Compound	Symmetry	Case	experiment	Theory	Result
CsBaPS₄	P2₁/m, No. 11	-	-	DFT-PBE	E_f -1.24 eV/atom
Li₂SnF₄	C2/m, No. 12	temperature: 300	-	PET-MAD, anharmonic (SCPH) (on a structure that the potential relaxed and DFT didn't)	static ω_min in the supercell (SCPH, ML potential, T = 300 K) 26 cm^-1; static-limit frequency of the lowest-lying mode that doubles the unit cell, from SCPH at 300 K with a machine-learned force field 31 cm^-1; static frequency of the lowest-lying zone-centre optic mode, provided it is polar, at 300 K by SCPH with a machine-learning interatomic potential 56 cm^-1; anharmonicity metric σA (MLFF-based SCPH, T = 300 K) 0.35; F_vib(300 K, SCPH, MLIP) 13.1 meV per atom; dynamical stabilization temperature (SCPH, machine-learned potential) 0.0 K
anatase-type tin dioxide	I4₁/amd, No. 141	-	SnO2 (P42/mnm): volume = 11.92 Å³/atom (diffraction)	r2SCAN+rVV10	atomic volume 13.5 Å^3/atom
C5H10PN	P1	-	-	r2SCAN+D4	density 1.07 g/cm³; formation energy with respect to competing phases 162 meV per atom